[optB88-vdW] monoclinic lanthanum(III) phosphate: cell volume per atom = 13 Å³ per atom [lab value: volume = 12.74 Å³/atom (diffraction)]
[r²SCAN+rVV10] a-Hf0.42Si0.24Zr0.23Al0.11O1.945 (remark: a learned potential made the glass; this method failed its lab check; its conductivities tend to be low): 600 K thermal conductivity by the Allen-Feldman (AF) method = 0.913 W/(m K)
[hybrid DFT (HSE06)] Zr(S1−xOx)2 (x = 0.128) in P-3m1, #164, random alloy: computed energy gap including spin-orbit interaction = 1.94 eV, smallest vertical energy gap at the Brillouin-zone points calculated = 2.74 eV, computed band gap bowing parameter = 3.05 eV
[DFT (r2SCAN)] Na2CdSnO4 in P2/m: closest Sn–O contact distance = 2.05 angstrom, closest Cd–O contact distance = 2.29 angstrom, closest Na–O contact distance = 2.36 angstrom
[DFT (r2SCAN)] Co2Ga3Rh in P4/mmm, #123: largest spin magnetic moment in an atom-centered sphere = 0.77 Bohr magnetons
[DFT (r2SCAN)] bixbyite diindium trioxide: total (electronic + ionic) dielectric constant = 11
[r²SCAN+U] BaCoLi2O4 in I-42m, #121: mean Co spin magnetic moment including the spin polarization it induces = 5 Bohr magnetons
[DFT (r2SCAN)] zinc selenite in P2_1/c, #14, at a temperature of 300 K: third- to second-order force ratio F3/F2 in percent at classical thermal displacements = 16, percentage of the inverse lifetime of heat-carrying phonons due to four-phonon collisions = 14, tunnelling contribution as a percentage of thermal conductivity = 10
[UppASD on a fit to orders in HSE06] FeLaMoO6Sr in P2_1/m, #11, couplings: orders-hse06, transition: Néel, kelvin: 300: frequency of the highest-energy spin-wave excitations at 300 K = 36.3 THz, line width Δν of the topmost magnon mode at 300 K = 2.5 THz, Néel temperature used in the spin-dynamics simulation = 637 K
[hybrid DFT (HSE06)] C7H5BrClNO2 in P1, #1: computed lowest direct bandgap = 4.40 eV, computed energy gap including spin-orbit interaction = 4.39 eV
[DFT (LDA)] As2CdNa2Zn in P-4m2, #115: computed band gap = 0.0 eV
[DFT (r2SCAN)] Ag2HfS3 in C2/m: hull distance = 58 meV per atom, crystal binding energy relative to isolated atoms = 4.40 eV atom⁻¹, theoretical density = 6.81 g/cm³, formation energy with SOC = -0.902 eV atom⁻¹
[DFT (r2SCAN)] Ga3V5 in I4/mcm, #140: shear modulus = 92.0 GPa, E-modulus = 224 GPa, lateral contraction ratio ν = 0.22, theoretical density = 6.82 g/cm³, bulk modulus −V(∂P/∂V) = 132 GPa, A^U = 0.22
[r²SCAN with HSE06 band edges] 6H-SiC(000-1) with a TaNi2 overlayer (remark: this method failed its lab check): electron barrier height = 1.13 eV, hole barrier height = 1.78 eV
[DD-RSH-CAM] Zn2PBr in P-4m2: computed band gap = 2.7 eV
[r²SCAN+U] CoF8H2Na2 in C2/m, #12: cell volume per atom = 11 Å³ per atom
[DFT (r2SCAN)] Ir2Ru in P-3m1, #164: cell volume per atom = 14 Å³ per atom
[DFT (r2SCAN)] LiO4ScZn2 in Ama2, #40: cell volume per atom = 12 Å³ per atom
[r²SCAN+U] CoNd2O14S2Te2 in P-1, #2, at a temperature of 300 K: phonon frequency below which 50% of the heat is carried = 43 cm⁻¹
[DFT (r2SCAN)] Al4Zn in I4/m, #87: principal component of the electric field gradient at the zinc site = -0.33 ×10²¹ V/m², Zn quadrupolar asymmetry parameter ηQ = 0.00, absolute value of eQV_zz/h at the zinc nucleus = 0.959 MHz, highest pure quadrupole resonance frequency of zinc = 0.288 MHz, principal component of the electric field gradient at the aluminum site = -0.39 ×10²¹ V/m², Al quadrupolar asymmetry parameter ηQ = 1
[r²SCAN+U] cobalt(II) metaphosphate in C2/c, #15: single-crystal elastic constant C11 = 153 GPa, single-crystal elastic constant C12 = 60.6 GPa, single-crystal elastic constant C13 = 47.1 GPa, single-crystal elastic constant C22 = 127 GPa, single-crystal elastic constant C23 = 47.4 GPa, single-crystal elastic constant C33 = 217 GPa
[DFT (r2SCAN)] Ca2PdPt4Si3 in P-4m2, #115: principal component of the electric field gradient at the calcium site = 1.89 ×10²¹ V/m², Ca quadrupolar asymmetry parameter ηQ = 0.05, absolute value of eQV_zz/h at the calcium nucleus = 1.86 MHz, highest pure quadrupole resonance frequency of calcium = 0.399 MHz, principal component of the electric field gradient at the palladium site = -3.10 ×10²¹ V/m², Pd quadrupolar asymmetry parameter ηQ = 0.00
[DFT (r2SCAN)] Fe3Si2Y in P6/mmm, #191: E_form = -0.5 eV atom⁻¹
[DFT (r2SCAN)] AgPd2Ti in P4/mmm, #123: absorptive part ε2 of the interband dielectric function averaged from 800 to 2500 nm = 24